Simulation summary

[DFT-r2SCAN] Ba2MgAg3In4 in P-4m2: interband ε2 (3 eV) = 7.4, interband ε2 (5 eV) = 4.5
[r2SCAN+rVV10] a-Sb18Se30Te52 (remark: a learned potential made the glass; this method failed its lab check; its conductivities tend to be low): Allen-Feldman thermal conductivity (100 K) = 0.144 W/(m K), Allen-Feldman thermal conductivity (150 K) = 0.150 W/(m K), Allen-Feldman thermal conductivity (200 K) = 0.152 W/(m K), Allen-Feldman thermal conductivity (250 K) = 0.153 W/(m K), Allen-Feldman thermal conductivity (400 K) = 0.154 W/(m K), Allen-Feldman thermal conductivity (500 K) = 0.154 W/(m K)
[r2SCAN+U] CaCo2Si4O12 in C2: gap slope with pressure = 3.0 meV/GPa, calculated gap slope with log volume = -0.36 eV, calculated least direct gap slope with log volume = -0.36 eV, log moment slope with log volume = 0.05, hydrostatic bulk modulus = 120 GPa
[DFT-r2SCAN] Au3Cu6Ge in No. 11: plasma frequency = 5.21 eV, rms Fermi velocity = 7.14 ×10⁵ m/s, resistivity times mean free path = 13.6 ×10⁻¹⁶ Ω m², lowest plasma frequency = 4.54 eV, highest plasma frequency = 6.10 eV, resistivity times mean free path along best axis = 10.1 ×10⁻¹⁶ Ω m²
[rev-vdW-DF2] GeSSeSn in No. 11, +2% biaxial strain in the (001) plane: calculated band gap = 0.88 eV
[r2SCAN+rVV10] CsICl2(10-11) [R-3m] deposited on RuTe2(110) [Pa-3]: work of separation = 1.18 J/m², shortest distance across = 2.42 Å, interface dipole = 0.98 eV
[r2SCAN+rVV10] MgSn5Te6 in No. 12, at 300 K: frequency below which heat is carried in 100 nm grains (50%) = 38 cm-1, frequency below which heat is carried in 100 nm grains (90%) = 85 cm-1
[r2SCAN+SOC] CaCu2P2 in No. 139, negative charge carriers (e⁻) (remark: The undoped crystal's own electrons and holes change the coefficient by 10 μV/K or more up to 10²¹ per cm³ at 300 K, up to 10²¹ at 600 K and up to 10²¹ at 900 K, and the second set's often at heavier doping and lower temperature too. Those values hang on the overlap, and on giving electrons and holes the same relaxation time. r2SCAN can close a real gap): highest power factor over relaxation time (300 K) = 5.1 ×10¹⁰ W/(m K² s), highest power factor over relaxation time (600 K) = 18 ×10¹⁰ W/(m K² s), highest power factor over relaxation time (900 K) = 29 ×10¹⁰ W/(m K² s)
[DFT-r2SCAN] Ir2MgPa2 in No. 127: states at the Fermi level per eV per atom of its element (Pa 6d) = 0.80, states at the Fermi level per eV per atom of its element (Pa 5f) = 1.25, states at the Fermi level per eV per atom of its element (Ir 5d) = 0.14
[DFT-r2SCAN] CdCrO4 in C2/m: energy above hull = 15 meV/atom, cohesive energy = 4.35 eV/atom, density = 4.33 g/cm³; vs measured: CdCrO4 (orthorhombic, Cmcm): density = 4.5 g/cm³ (298 K)
[DFT-r2SCAN] AgCr2O8Sc in No. 119: isochoric specific heat at 298 K = 0.579 J/(g K)
[r2SCAN+rVV10] C14H12N6O6Zn in P21/c: nearest neighbours (Zn–N) = 2.08 Å
[DFT-r2SCAN] CuRu5V4 in No. 123: permittivity at 633 nm (ε1) = 11, permittivity at 633 nm (ε2) = 45
[DFT-HSE06] zinc blende GeSi, As_Si-v_Ge associate, an ordered alloy (remark: As_Si–v_Ge(0) can rearrange into a lower defect; As_Si–v_Ge(-1) can rearrange into a lower defect): transition level above valence band (0/-1) = 0.39 eV, transition level below conduction band (0/-1) = 0.70 eV
[DFT (LDA)] BCTi2 in No. 38 (remark: doubtful: the cell and its end members may not have kept one structure): energy of mixing from TiB and TiC in the Cmcm structure = 104.2 meV/atom
[DFT-r2SCAN] Mg3O5Sr2 in No. 71: density = 4.34 g/cm³, energy above competing phases = 122 meV/atom, cohesive energy = 5.14 eV/atom
[r2SCAN+U+rVV10] Br6CsCu2Li2 in No. 12: field gradient's asymmetry (Cu) = 0.88, quadrupole coupling size (Cu) = 46.5 MHz, highest NQR line (Cu) = 26.1 MHz
[r2SCAN with HSE06 band edges] Li5O5Ta in No. 12, point defect Ta_Li, site 4i at 0.29 0 0.15 (remark: further charges may be stable): transition level above valence band (0/-1) = 4.75 eV, transition level below conduction band (0/-1) = 0.62 eV
[r2SCAN+rVV10] Bi2IrY6 in No. 189: nearest neighbours (Y–Ir) = 2.88 Å, nearest neighbours (Y–Bi) = 3.25 Å
[r2SCAN+rVV10] C16H16O2S in No. 2: energy above hull = 130 meV/atom, cohesive energy = 5.01 eV/atom, density = 1.41 g/cm³
[DFT-r2SCAN] MnO2 in No. 58: volume = 9.2 Å³/atom; vs measured: MnO2 (P42/mnm): volume = 9.30 Å³/atom (diffraction)
[PBEsol+SOC] CaAuBi in F-43m: highest phonon energy = 24 meV
[DFT (LDA)] Se2Si in No. 122: bulk modulus = 27 GPa
[r2SCAN+SOC] Ga2SSi in No. 122, mobile holes (h⁺): Seebeck coefficient at 900 K (doping 1e+18 per cm³) = 772 μV/K, Seebeck coefficient at 900 K (doping 1e+19 per cm³) = 574 μV/K, Seebeck coefficient at 900 K (doping 1e+20 per cm³) = 376 μV/K, Seebeck coefficient at 900 K (doping 1e+21 per cm³) = 183 μV/K